{"formula": "monoclinic RbSb2", "sg": "C2/m, #12", "case": "(110)-oriented surface, d_slab = 8.0 Å", "xc": "PBEsol", "CBM depth below vacuum [eV]": 2.51}
{"formula": "cubic Fe2Al3Si", "sg": "Fd-3m, #227", "xc": "r²SCAN", "mean Bader charge on iron atoms [e]": -2.22, "mean Bader charge on aluminum atoms [e]": 1.71, "mean Bader charge on silicon atoms [e]": -0.70}
{"formula": "Ba11Bi4Te5", "sg": "Cc", "xc": "r2SCAN+rVV10", "volume [A^3/atom]": 43.0}
{"formula": "monoclinic Pb3SbCl3", "sg": "P2_1/m, #11", "xc": "r2SCAN+rVV10", "energy above hull (E_hull) [meV/atom]": 58, "cohesion energy [eV/atom]": 3.19, "calculated density [g/cc]": 6.23, "heat of formation with spin-orbit effects included [eV/atom]": -0.816}
{"formula": "monoclinic ordered In0.5Ga0.5S0.25Se0.75", "sg": "Cm, #8", "xc": "r2SCAN+D3(BJ)-ATM+SOC", "harmonic average of the effective mass of holes over crystal directions [mₑ]": 0.312}
{"formula": "SrMgRh2Ge2", "sg": "P4mm", "xc": "r²SCAN", "heat of formation [eV/atom]": -0.66}
{"formula": "kappa-Co3AlC", "sg": "Pm-3m, #221", "case": "(110)-oriented surface", "xc": "r²SCAN", "γ_surf [J/m²]": 2.51}
{"formula": "tetragonal BaZn2Sn2", "sg": "I4/mmm, #139", "xc": "r²SCAN", "reflectivity (450 nm) [%]": 55, "reflectivity (550 nm) [%]": 57, "reflectivity (633 nm) [%]": 58, "reflectivity (650 nm) [%]": 59}
{"formula": "triclinic RbKSiOSeS", "sg": "P-1, #2", "xc": "r2SCAN+rVV10", "effective mass of holes in a direction inclined at 26° to [1−10] [mₑ]": 1.3, "effective mass of holes in a direction inclined at 11° to [10−1] [mₑ]": 5.6, "effective mass of holes in a direction inclined at 10° to [111] [mₑ]": 28}
{"formula": "orthorhombic Pd3Ge", "sg": "Cmcm, #63", "xc": "r²SCAN", "unscreened plasma frequency [eV]": 5.43, "r.m.s. Fermi speed [×10⁵ m/s]": 6.11, "ρ0λ product [×10⁻¹⁶ Ω m²]": 11.0, "ħω_p,min [eV]": 4.87, "largest intraband plasma frequency [eV]": 5.80, "ρλ product along the best axis [×10⁻¹⁶ Ω m²]": 8.94}
{"formula": "ZnIn2TiO6", "sg": "R3", "xc": "r²SCAN", "energy above hull (E_hull) [meV/atom]": 49, "cohesion energy [eV/atom]": 5.01, "calculated density [g/cc]": 6.30}
{"formula": "tetragonal Ti2Co", "sg": "I4/mcm, #140", "xc": "HSEsol", "volume [A^3/atom]": 14.2, "expt.": "Ti2Co (Fd-3m): volume 12.70 Å³/atom (diffraction)"}
{"formula": "tetragonal ordered Sn0.2Ge0.8", "sg": "I4_1/a, #88", "case": "(100)-oriented surface, slab thickness 9.2 Å, H-passivated", "xc": "HSE06", "calculated Eg^dir [eV]": 2.219}
{"formula": "CaNi3ZnC", "sg": "P6/mmm", "xc": "r²SCAN", "remark": "metallic, and in good metals electrons carry most of the heat", "ratio of bulk modulus to shear modulus": 2.18, "longitudinal speed of sound [km s⁻¹]": 5.84, "transverse speed of sound [km s⁻¹]": 3.12, "average sound speed v_avg [km s⁻¹]": 3.48, "Debye temperature [K]": 446, "lower limit of lattice thermal conductivity [W/m-K]": 1.2}
{"formula": "monoclinic Ti2VO5(OH)", "sg": "P2_1/c, #14", "xc": "r2SCAN+U", "electron effective mass mn* (density of states) [mₑ]": 4.0, "effective density of states at the conduction band edge at 300 K [per cm³]": 2e+20, "energy separation to the next conduction band of the same spin [eV]": 0.00, "exchange splitting between the conduction band minima of the two spin channels [eV]": 0.29, "effective hole mass [mₑ]": 12, "hole DOS mass mdh [mₑ]": 4.7}
{"formula": "orthorhombic La2Ni3Ga2", "sg": "Cmcm, #63", "xc": "r²SCAN", "ε′(633 nm)": -1.6, "imaginary dielectric function ε2(633 nm)": 21}
{"formula": "rhombohedral PaOSeCl", "sg": "R3m, #160", "xc": "r2SCAN+rVV10 shifted to the HSE06 gap", "calculated absorption onset energy minus bandgap [eV]": 0.25, "threshold energy for direct absorption of 10 per micrometer [eV]": 2.47, "direct absorption coefficient at 589 nm [per μm]": 0.00, "ideal PCE at 0.5 μm absorber thickness (direct transitions only) [%]": 12.4}
{"formula": "tetragonal Mn2Pt3Ni5", "sg": "P4/mmm, #123", "xc": "MACE-MPA-0 (machine-learned potential)", "G_Hill [GPa]": 73.89, "Young's modulus E in the Hill approximation [GPa]": 195.7, "single-crystal elastic constant C11 [GPa]": 297.0, "single-crystal elastic constant C12 [GPa]": 86.72, "single-crystal elastic constant C13 [GPa]": 168.3, "single-crystal elastic constant C33 [GPa]": 231.7}
{"formula": "orthorhombic Ba3RhAu2", "sg": "Pnma, #62", "xc": "r²SCAN", "dNN(Rh–Au) [angstrom]": 2.77, "dNN(Ba–Rh) [angstrom]": 3.08}
{"formula": "cubic Mg7Au", "sg": "Fm-3m, #225", "case": "point defect Ca_Mg (next to 12 Mg), 1 of 56 replaced", "xc": "HSE06", "remark": "doubtful", "electronic density of states near the Fermi level (within about 0.4 eV) [states/eV per atom]": 0.432}
{"formula": "orthorhombic ordered Sr0.5Ca0.5HfO3", "sg": "Imm2, #44", "case": "CB electrons", "xc": "HSE06 + SOC", "thermopower S with 1e+18 carriers/cm³ at 300 K [uV/K]": -452, "thermopower S with 1e+19 carriers/cm³ at 300 K [uV/K]": -258, "thermopower S with 1e+20 carriers/cm³ at 300 K [uV/K]": -96, "thermopower S with 1e+21 carriers/cm³ at 300 K [uV/K]": -31}
{"formula": "Hf2MnAl3", "sg": "P63/mmc", "xc": "r²SCAN", "shortest Al–Al bond length [angstrom]": 2.60, "dNN(Mn–Al) [angstrom]": 2.62, "dNN(Hf–Al) [angstrom]": 3.02}
{"formula": "monoclinic KCePdSe3", "sg": "P2_1/m, #11", "xc": "r2SCAN+rVV10", "reflectivity (450 nm) [%]": 24, "reflectivity (550 nm) [%]": 26, "reflectivity (633 nm) [%]": 27, "reflectivity (650 nm) [%]": 27}
{"formula": "monoclinic Ti8NbMo2", "sg": "C2/m, #12", "xc": "r²SCAN", "average Bader volume per Ti atom [Å3]": 13.7, "average Bader volume per Nb atom [Å3]": 26.1, "average Bader volume per Mo atom [Å3]": 25.1}
{"formula": "orthorhombic CrBON", "sg": "Pmc2_1, #26", "xc": "r²SCAN", "electric field gradient Vzz at N [×10²¹ V/m²]": -1.14, "EFG asymmetry (N)": 0.87, "magnitude of the N quadrupole coupling constant [MHz]": 0.563, "maximum nitrogen nuclear quadrupole resonance (NQR) frequency [MHz]": 0.545}
{"formula": "ZrFe4Al", "sg": "F-43m", "xc": "r²SCAN", "calculated density [g/cc]": 6.96}
{"formula": "chalcopyrite-type zinc tin phosphide", "xc": "r2SCAN+rVV10", "volume [A^3/atom]": 22.4}
{"formula": "tetragonal lithium monosilicide", "sg": "I4_1/a, #88", "xc": "HSE06 + SOC", "undoped thermopower at 300 K with ∇T along a [uV/K]": -139, "undoped thermopower at 600 K with ∇T along a [uV/K]": -90, "undoped thermopower at 900 K with ∇T along a [uV/K]": -60, "Seebeck tensor component Scc at 300 K without doping [uV/K]": 79, "Seebeck tensor component Scc at 600 K without doping [uV/K]": 28, "Seebeck tensor component Scc at 900 K without doping [uV/K]": 15}
{"formula": "trigonal In4Al2AsBi5", "sg": "P3m1, #156", "xc": "r²SCAN", "lowest q = 0 optical phonon frequency ν_opt (minus sign if imaginary) [cm^-1]": 19.24}
{"formula": "SbTe glass (atomic ratio Sb:Te = 32:68)", "xc": "r2SCAN with HSE06's shift", "remark": "a learned potential made the glass", "refractive index at 1550 nm": 5.109}
{"formula": "monoclinic calcium orthotellurate", "sg": "P2_1/c, #14", "xc": "r2SCAN+rVV10", "Fröhlich electron–LO-phonon coupling constant α for the conduction band": 2.51, "binding energy of the large electron polaron [meV]": 161.0, "electron large-polaron effective mass [mₑ]": 0.973, "static relative permittivity εs entering the polaron model": 13.2, "mean LO-phonon energy ELO [meV]": 62}
{"formula": "triclinic sodium peroxodisulfate", "sg": "P-1, #2", "xc": "r²SCAN", "second-order elastic constant C11 [GPa]": 53.2, "second-order elastic constant C12 [GPa]": 21.7, "second-order elastic constant C13 [GPa]": 28.3, "second-order elastic constant C22 [GPa]": 54.9, "second-order elastic constant C23 [GPa]": 23.5, "second-order elastic constant C33 [GPa]": 74.1}